With PET-OMat-S (machine-learned potential), we obtain for cristobalite-type boron arsenate (space group I4̄, no. 82) an average κ_L at 300 K of 43.75 W/m-K, a lattice thermal conductivity κ_⊥ (normal to c) at 300 K of 45.34 W/m-K, a κ_L along the c axis at 300 K of 40.58 W/m-K and an average lattice thermal conductivity of the isotopically pure crystal at 300 K of 43.89 W/m-K.
With r²SCAN, we obtain for BaK₂N₈V₄ (space group P4mm, no. 99) a calculated density of 3.81 g cm⁻³, an atomization energy per atom of 5.02 eV atom⁻¹ and an electronic DOS g(E_F) of 0.019 per eV per atom.
With LDA, we obtain for a neutral O vacancy (V_O) (3-fold site) in monoclinic zirconia (space group P2₁/c, no. 14) (zirconium-rich, 24 atoms/cell) (remark: doubtful: it includes the strain energy of another functional's geometry) a formation energy of 1.01 eV.
With r2SCAN+U, we obtain for MgMn2O4 (space group I41/amd) a max. AM spin splitting of 0.31 eV and an average altermagnetic (AM) splitting of opposite-spin bands of 0.078 eV.
With r²SCAN, we obtain for PSr (space group Immm, no. 71) an average volume per atom of 30.1 A^3/atom. When PSr (P-62m) is measured, the volume is 28.14 Å³/atom (diffraction).
With r²SCAN, we obtain for N₃SZr₄ (space group P6₃/mmc, no. 194) a net magnetic moment μ of 0.00 Bohr magnetons per atom.
Calculations on CaO₄Zn₃ (space group P4̄3m, no. 215) with rigid-ion Morse (force field) (remark: without LO-TO splitting) yield a highest Γ-point phonon frequency of 646 1/cm.
Calculations on CsGaSiO4 (space group Pna21) with r2SCAN, of the electrons alone, at long wavelengths yield an optical index n of 1.624 and a double refraction of 0.011.
With HSE06, we obtain for In₂P₂Sr (space group R3̄m, no. 166) a theoretical E_g of 0.83 eV.
Calculations on Au₃Se₂Tl (space group P3̄m1, no. 164) with HSE06 yield an average volume per atom of 29.3 A^3/atom.
With r2SCAN+rVV10, we obtain for CsOTl (space group F4̄3m, no. 216) a formation energy per atom of -1.05 eV atom⁻¹.
Calculations on BiTbTe₃ (space group R3̄m, no. 166) with r2SCAN+rVV10 yield an average volume per atom of 35.0 A^3/atom.
With PET-OMAD-S (machine-learned potential), we obtain for wurtzite AlN (space group P63mc) (-0.75% uniaxial strain along [11-20]) an average volume per atom of 10.4 A^3/atom. As measured, unstrained AlN (P63mc) has a volume of 10.43 Å³/atom (diffraction).
With r2SCAN+rVV10, we obtain for LiSr2CoH6 (space group Fm-3m) (no spin) an average volume per atom of 10.4 A^3/atom.
Calculations on Bi₂O₂S (bismuth oxysulfide) (space group P3̄m1, no. 164) with r2SCAN+D4 yield a calculated density of 8.74 g cm⁻³ and an energy above the lowest-energy combination of other phases of 43 meV atom⁻¹.
With MACE-MPA-0 (machine-learned potential), we obtain for A15 SnTa₃ (+2.4% biaxial strain parallel to (001), zero out-of-plane strain) an elastic strain energy of 25.74 meV atom⁻¹ and an average in-plane stress (σ_xx + σ_yy)/2 (tensile > 0) of 8.662 GPa.
With r2SCAN+U, we obtain for BeMnO₄Si (space group Pc, no. 7) a calculated density of 3.41 g cm⁻³ and an energy above the lowest-energy combination of other phases of 12 meV atom⁻¹.
With HSE06, we obtain for GeInO₆Sb (space group P312, no. 149) a theoretical E_g of 3.56 eV.
Calculations on Be2C (space group Fm-3m) with r2SCAN+rVV10 yield a calculated density of 2.48 g cm⁻³, an energy above the lowest-energy combination of other phases of -297 meV atom⁻¹ and an atomization energy per atom of 5.46 eV atom⁻¹. As measured, it has a density of 2.4 g/cm³ and a cohesive energy of 5.12 eV per atom (cubic, atomization energy from thermochemical data at 298 K).
With PBE+D3(BJ), we obtain for AlGaO₃ (space group R3m, no. 160) (+0.5% (0001) biaxial strain) a bulk modulus B of 104 GPa.
With r2SCAN+rVV10, we obtain for Ag₂Cd₅In₄Se₁₂ (space group I222, no. 23) a formation energy per atom of -0.64 eV atom⁻¹.
Calculations on CaFeO₆OsSr (space group P2₁, no. 4) with r²SCAN (remark: the magnetic order is undecided) yield a maximum on-site magnetic moment of 3.79 μB and a volume magnetization μ_0M of 0.00 T.
Calculations on Pt₄Sb₃Sn₆Te₃ (space group R3, no. 146) with r²SCAN yield a formation energy per atom of -0.39 eV atom⁻¹.
With r2SCAN+rVV10, we obtain for Ba₂GeNi₂P (space group Pnma, no. 62) a calculated density of 5.87 g cm⁻³, an energy above the lowest-energy combination of other phases of 6 meV atom⁻¹, an atomization energy per atom of 4.43 eV atom⁻¹ and an electronic DOS g(E_F) of 0.62 per eV per atom.
With r2SCAN+U fit to orders, Monte Carlo, we obtain for PdF2-type cobalt(II) fluoride a Néel temperature from energy mapping of 10 K. In experiments on CoF2 (tetragonal, rutile-related), the Néel temperature is 38 K.
Calculations on BrF₄GaRb₂ (space group P4/mmm, no. 123) with DD-r2SCANH with spin-orbit coupling yield a theoretical E_g of 6.20 eV.
Calculations on Ca₃La₃N₂Tl₂ (space group Cmmm, no. 65) with PBE yield an average volume per atom of 25.8 A^3/atom.
With PET-OMat-S (machine-learned potential), we obtain for AlGa₂NP₂ (space group I4̄m2, no. 119) a shear modulus (VRH average) of 57.07 GPa, an E_VRH of 142.7 GPa, a single-crystal elastic constant C11 of 185.6 GPa, a single-crystal elastic constant C12 of 35.38 GPa, a single-crystal elastic constant C13 of 67.74 GPa and a single-crystal elastic constant C33 of 143.7 GPa.
Calculations on a sheet of PtO2 (space group P63mc) (4 layers) with PBE+D3(BJ) yield a cleaving energy of 0.48 J m-2.
Calculations on AsCsMn₂S (space group Cmcm, no. 63) with PBE yield a calculated density of 4.70 g cm⁻³, an energy above the lowest-energy combination of other phases of -12 meV atom⁻¹ and an atomization energy per atom of 3.53 eV atom⁻¹.
With r²SCAN, we obtain for F₄GaLi (space group Cmmm, no. 65) (spin polarisation off) a formation energy per atom of -3.00 eV atom⁻¹.
With r2SCAN+U, we obtain for F₆FeMn (space group P2/c, no. 13) a calculated density of 3.71 g cm⁻³ and an energy above the lowest-energy combination of other phases of 23 meV atom⁻¹.